First-principles data

Fe2Mo3O8 (space group P6_3mc, hexagonal) by HSE -> calculated minimum direct band gap 2.08 eV; vs measured: band gap 1.0 eV (polar hexagonal A2Mo3O8 (kamiokite type), single crystal, optical transmittance)
HfO8Si2Zr (space group P422, tetragonal), at the lattice parameters of HfZrTi2O8 by r²SCAN -> mean NN distance 1.800 Å, Si-site bond length averaged over the 4 nearest neighbours 1.708 Å
RbTiICl4 (space group C2/m) by r2SCAN+rVV10 -> average Bader charge of Rb 0.87 e, average Bader charge of Ti 2.02 e, average Bader charge of I -0.57 e, average Bader charge of Cl -0.58 e
LaNO2Ti (space group I2_12_12_1, orthorhombic), +3% isotropic strain within the (001) plane by PET-MAD-S 1.6 (machine-learned potential) -> mean atomic volume 12.8 Å^3/atom